At the r2SCAN+rVV10 level, Fr2PaTe3 (C2/m) shows a ΔE_hull of 0.0 meV/atom, a crystallographic density D_x of 6.42 g cm⁻³ and a SOC-corrected formation energy of -1.202 eV atom⁻¹.

According to DFT (r2SCAN), Ge(In) in Zr-In-Sn compound Zr5In2Sn (I4/mcm, tetragonal) (1 in every 8 substituted) has an a-axis length of 7.556 Å, a lattice constant c of 12.66 Å, an avg. dopant–NN distance (9 neighbors) of 2.861 Å and a volumetric strain based on volume per atom of -1.065 %.

At the r2SCAN+U level, the calcium palladium vanadium oxide CaPd3V4O12 (R-3, rhombohedral) shows an electric field gradient V_zz at Ca of -0.67 ×10²¹ V/m², a Ca quadrupolar asymmetry parameter η_Q of 0.20, a Ca quadrupolar coupling constant C_Q (absolute value) of 0.659 MHz and a highest ν_NQR(Ca) of 0.141 MHz.

At the r2SCAN+rVV10 level, PdAuF6 (P21/c) shows a vibrational free energy F_vib at T = 50 K of 51 meV/atom, a vibrational free energy F_vib at T = 100 K of 48 meV/atom, a vibrational free energy F_vib at T = 200 K of 33 meV/atom, a vibrational free energy F_vib at T = 298 K of 10 meV/atom, a vibrational free energy F_vib at T = 600 K of -100 meV/atom and a vibrational free energy F_vib at T = 1000 K of -303 meV/atom.

At the DFT (r2SCAN) level, the titanium indium bismuth nitride Ti4InBiN2 (P-6m2, hexagonal) shows a real part of the dielectric constant at a wavelength of 633 nm of -2.8 and an imaginary part of the dielectric function at 633 nm of 19.

At the r2SCAN+DMFT at 600 K with a fixed double counting level, TiFeCoSn (F-43m) (double counting: fixed, bands: r2scan, kelvin: 600) shows a magnetic-ion contribution to the states at the poorer edge of the DMFT gap (0 if there is no gap or a wide band sets it) of 0.00 %.

According to HSE06+SOC, n-type carriers in Sc4Se5S (C2/m, monoclinic) has a thermoelectric power at 900 K and a carrier density of 1e+18 cm⁻³ of -112 uV/K, a thermoelectric power at 900 K and a carrier density of 1e+19 cm⁻³ of -221 uV/K and a thermoelectric power at 900 K and a carrier density of 1e+20 cm⁻³ of -180 uV/K.

At the hybrid DFT (HSE06) level, ErHoNCl3 (C2/m, monoclinic) (remark: 4f levels left out) shows a calculated E_g of 3.07 eV.

At the DFT (r2SCAN) level, the Mo-Cr-Ir compound MoCrIr6 (P4/mmm, tetragonal) shows a magnitude of the Mo spin magnetic moment with spin-orbit coupling of 0.31 μB, a magnitude of the Cr spin magnetic moment with spin-orbit coupling of 2.64 μB and a total spin magnetic moment with spin-orbit coupling of 2.26 μB per formula unit.

At the r2SCAN+rVV10 level, the Sr-Rh-Pd compound Sr8RhPd2 (C2/m, monoclinic) shows a Rh 4d orbital occupancy per atom of 9.2, a normalized first moment of the occupied Rh 4d projected density of states about E_F of -1.76 eV, a Pd 4d orbital occupancy per atom of 9.7 and a normalized first moment of the occupied Pd 4d projected density of states about E_F of -2.66 eV.

When NbScO4 (P2/c) is measured, the band gap is 4.8 eV (monoclinic wolframite-type, powder, UV-vis diffuse reflectance). At the r2SCAN0 level, monoclinic wolframite NbScO4 shows a calculated E_g of 6.22 eV.

At the DFT (r2SCAN) level, the Mo-Cr-Pd compound Mo2CrPd8 (C2/m, monoclinic) shows a density of states at the Fermi level of 0.77 per eV per atom.

At the DFT (r2SCAN) level, Li6YB3O9 (P2_1/c, monoclinic) shows an elastic shear modulus of 43.4 GPa, an E of 111 GPa, a Poisson ratio of 0.28, a crystallographic density D_x of 2.73 g cm⁻³, a hydrostatic bulk modulus of 83.7 GPa and a universal anisotropy index A^U of 0.36.

According to r2SCAN with HSE06 band edges, Li(Mg) in chalcopyrite MgGeAs2 (growth conditions most conducive to defect formation) has a defect formation energy of the 0 charge state for E_F at the valence band edge of 1.23 eV and a defect formation energy of the -1 charge state for E_F at the valence band edge of 1.26 eV.

According to HSE06+SOC, n-type carriers in yttrium zinc oxide Y2ZnO4 (C2/m, monoclinic) has a thermoelectric power at 300 K and a carrier density of 1e+18 cm⁻³ of -416 uV/K, a thermoelectric power at 300 K and a carrier density of 1e+19 cm⁻³ of -225 uV/K and a thermoelectric power at 300 K and a carrier density of 1e+20 cm⁻³ of -75 uV/K.

According to DFT (r2SCAN), the Hf-Ti-Au compound Hf2TiAu (P4/mmm, tetragonal) has a reflectance at 450 nm of 54 %, a reflectance at 550 nm of 64 %, a reflectance at 633 nm of 67 % and a reflectance at 650 nm of 66 %.

At the r2SCAN+rVV10 level, the potassium thallium tin selenide KTlSnSe2 (C2/m, monoclinic) shows a hole effective mass m_h* at 12° from [001] of 0.98 m₀, a hole effective mass along the b axis of 1.6 m₀ and a hole effective mass m_h* at 12° from the (100) normal of 2.2 m₀.

According to r2SCAN+rVV10 with HSE06 band edges, V(O) in C32H22F10N2O6 (P-1, triclinic) (2i site at (0.23, 0.3, 0.81), in equilibrium with the host's decomposition products) has a formation energy (E_F = E_g/2) of 0.86 eV.

According to r2SCAN+rVV10 with HSE06 band edges, Mo(i) in tungsten molybdenum selenide WMoSe4 (P-6m2, hexagonal) has a number of unpaired spins in charge state +3 of 3, a number of unpaired spins in charge state +2 of 2 and a number of unpaired spins in charge state +1 of 1.

According to PBEsol+DMFT at 600 K with a fixed double counting, paramagnetic, the potassium niobium telluride KNbTe2 (R-3m, rhombohedral) (double counting: fixed, bands: pbesol, kelvin: 600) has a DMFT bandgap E_g in the PM phase of 0.0 eV, a ratio of the DMFT effective mass to the band mass of 1.90, a DMFT Sommerfeld coefficient C_el/T per formula unit of 9.8 mJ/(mol K²), a largest long-lived local moment along one axis in paramagnetic DMFT of 1.10 μB and a largest equal-time local moment along one axis in DMFT of 2.10 μB.

At the r2SCAN+SOC level, valence-band holes in Al2Cu2Te3S (C2, monoclinic) shows a thermoelectric power at 300 K and a carrier density of 1e+18 cm⁻³ of 420 uV/K, a thermoelectric power at 300 K and a carrier density of 1e+19 cm⁻³ of 232 uV/K, a thermoelectric power at 300 K and a carrier density of 1e+20 cm⁻³ of 100 uV/K and a thermoelectric power at 300 K and a carrier density of 1e+21 cm⁻³ of 61 uV/K.

According to r2SCAN+SOC, Fr3HI2 (P-3m1, trigonal) has an electron effective mass m* of 0.44 m₀.

At the r2SCAN+rVV10 level, the Sr-Cd-Bi compound SrCdBi2 (I4/mmm, tetragonal) shows a bandgap calculated with spin–orbit coupling (SOC) of 0.00 eV.

At the LAK level, the indium gallium aluminum phosphide InGaAl3P5 (R3m, rhombohedral) (remark: doubtful: it includes the strain energy of another functional's geometry) shows a formation energy of -0.64 eV atom⁻¹.